Computed values

crystal  symmetry  system  method  remark  result  measured
bcc elemental sodium  -  -  BEEF-vdW  from a calculation that gave no moduli  C44 5.3 GPa; C66 5.3 GPa  C44 = 4.2 GPa (cubic, single crystal, 298 K, adiabatic)
NpPdCaSe3  P2_1/m  -  r2SCAN  -  magnetisation μ0M 0.28 T; spin polarization at EF 78 %  -
Sc2CSe  P6_3/mmc  -  r2SCAN  -  K0 123 GPa  -
Cu3Au(111) on Ta2O5(111)  -  -  r2SCAN+rVV10  -  separation between the metal and substrate slabs 1.89 Å  -
CuPdF5  C2/c  -  r2SCAN+rVV10  -  magnetisation μ0M 0.27 T; spin polarization at EF -100 %  -
ZnSr2TeO6(110) surface  C2/m  -  HSE06, as a correction to r2SCAN  -  surface electron affinity χ calculated with HSE06 2.60 eV; surface HSE06 ionisation potential (IP) for the lowest-energy facet 6.20 eV  -
RuAu2O3  P2_1/c  -  r2SCAN  -  largest local moment 0.92 Bohr magnetons; magnetisation μ0M 0.00 T; magnitude of the spin polarisation P at the Fermi energy 0.00 %; magnetic energy difference ΔE = E_other − EFM (lowest-energy other order) -44 meV per magnetic atom  -
P6/mmm YbSi2(10-11) on P63/mmc Cr2AlC(0001)  -  -  r2SCAN+rVV10  -  separation work 3.72 J/m²; minimum atom–atom distance between film and substrate 2.31 Å; contact potential -0.554 eV  -
Pt3Co2  Fmmm  -  PBEsol+DMFT  -  largest long-lived d-shell local moment in the paramagnetic state 1.434 Bohr magnetons; maximum instantaneous local moment of a d shell 1.855 Bohr magnetons; quasiparticle mass renormalization 2.944  -
MnWV2  P4/mmm  -  r2SCAN  -  perceptual lightness L* 80; CIELAB a* 3; b* value 0.00; chroma in the CIE L*a*b* colour space 3  -
RhMoSi  Pnma  -  r2SCAN  -  volume dependence of the magnetic moment, ∂ln m/∂ln V 4.30; bulk modulus 248 GPa  -
gallium orthovanadate (GaVO4)  C2/m  H_i  r2SCAN with HSE06 band edges  -  number of unpaired electrons per defect of charge +1 0.00; number of unpaired electrons per defect of charge 0 1  -
MgPdPtAl  F-43m  -  r2SCAN  -  perceptual lightness L* 82; CIELAB a* 1; b* value 27; chroma in the CIE L*a*b* colour space 27  -
SrS(100) (Fm-3m) covered by Pd2Ge(10-10) (P-62m)  -  -  r2SCAN+rVV10  this method failed a lab check: work of separation  separation work 0.91 J/m²  -
Co16VY2  R3m  -  r2SCAN  -  electron occupation of the 4d subshell per yttrium atom 2.4; centre of gravity of the occupied Y 4d states with respect to the Fermi energy -2.76 eV; electron occupation of the 3d subshell per vanadium atom 3.9; centre of gravity of the occupied V 3d states with respect to the Fermi energy -2.57 eV; electron occupation of the 3d subshell per cobalt atom 7.8; centre of gravity of the occupied Co 3d states with respect to the Fermi energy -2.85 eV  -
Nb3Ti2B6  Cmmm  -  r2SCAN  -  modulus of rigidity (G) 218 GPa; Young modulus 511 GPa; Poisson's ratio 0.17; theoretical density 6.34 g/cm3; bulk modulus 259 GPa; universal elastic anisotropy index 0.09  -
Zn2(O2)F4  Cm  -  HSE06  -  calculated band gap Eg 4.6 eV  -
ZrAg3NaSe4  P-43m  (111)-plane biaxial strain: -2%  LDA  -  ΔE vs. the undeformed cell 2.069 meV per atom; average in-plane normal stress (+ tensile, − compressive) -0.657 GPa  -
Y2MoO12Se3  P-1  Mo_Y, 2i site at (0.2, 0.18, 0.17)  r2SCAN with HSE06 band edges  -  E(1-/0) - E_VBM 3.29 eV; E_CBM - E(1-/0) 0.89 eV; E(2-/1-) - E_VBM 4.01 eV  -
K4H3Cl  Cmmm  -  r2SCAN+SOC  -  VB spin splitting 0.00 meV; valence-band spin-splitting strength αv 0.00 eV Å; spin-splitting energy ΔE (CB) 0.00 meV; conduction-band spin-splitting coefficient α 0.00 eV Å  -
TaBa2Li3N4  C2/c  -  r2SCAN  -  magnitude of e²qQ/h at the Ta site 275 MHz; frequency of the uppermost Ta NQR line 55.7 MHz  -
molybdenum dinitride (MoN2)  P-6m2  -  r2SCAN  signs depend on the cell's orientation  e22 -0.91 C/m2  -
Au3Cu3Pd  R-3  -  r2SCAN  -  imaginary part of the interband dielectric function at 0.5 eV 31; imaginary part of the interband dielectric function at 0.75 eV 10; imaginary part of the interband dielectric function at 1 eV 5.6; imaginary part of the interband dielectric function at 1.25 eV 6.4; imaginary part of the interband dielectric function at 1.5 eV 10; imaginary part of the interband dielectric function at 2 eV 12  -
MgBa2Cl6  P2_1/c  -  r2SCAN+SOC  -  VB spin splitting 0.00 meV; valence-band spin-splitting strength αv 0.00 eV Å; spin-splitting energy ΔE (CB) 0.00 meV; conduction-band spin-splitting coefficient α 0.00 eV Å  -
ZrBi2SrO6  R3  -  r2SCAN  elastically unstable  C11 105 GPa; C12 97.4 GPa; C13 27.8 GPa; C33 74.9 GPa; C44 20.9 GPa; C14 3.8 GPa  -
β-sodium vanadium trioxide  -  -  HSE06  -  calculated minimum vertical gap between the valence and conduction bands 4.74 eV  NaVO3 (C2/c): band gap = 3.1 eV (powder, 295 K, diffuse reflectance)
YInO3–CaSnO3 heterointerface on a (001) YInO3 substrate  -  -  a dielectric-dependent hybrid+SOC  -  valence band offset (YInO3 relative to CaSnO3) 1.085 eV; calculated Eg(YInO3) 4.797 eV; calculated Eg(CaSnO3) 4.714 eV  -
Sn2Rb2CsF7  C2/m  -  r2SCAN  -  mean Cs Bader volume 36.4 Å³; mean Rb Bader volume 27.9 Å³; mean Sn Bader volume 22.3 Å³; mean F Bader volume 17.5 Å³  -
Gd4B4O11F2  C2/c  T = 300 K  r2SCAN  -  frequency at 50% cumulative lattice thermal conductivity 50 cm^-1; frequency at 90% cumulative lattice thermal conductivity 301 cm^-1  -
bixbyite-type aluminium oxide  -  -  r2SCAN  -  formation energy per atom -3.3 eV per atom  Al2O3 (corundum, R-3c): formation enthalpy = -1675.7 kJ/mol (single crystal, 298.15 K, combustion calorimetry)
UO2(IO3)2  P21/c  -  r2SCAN shifted to the HSE06 gap  -  direct absorption onset at α = 1 μm⁻¹ 4.32 eV; calculated absorption onset relative to the band gap 0.12 eV; direct absorption onset at α = 10 μm⁻¹ 4.40 eV; direct absorption coefficient at 589 nm 0.00 per μm; ideal solar cell efficiency η (thickness L = 0.5 μm, direct absorption) 0.0 %  -
La3Ru2Ag  P4/mmm  -  r2SCAN  -  C11 127 GPa; C12 40.7 GPa; C13 51.5 GPa; C33 110 GPa; C44 11.9 GPa; C66 6.9 GPa  -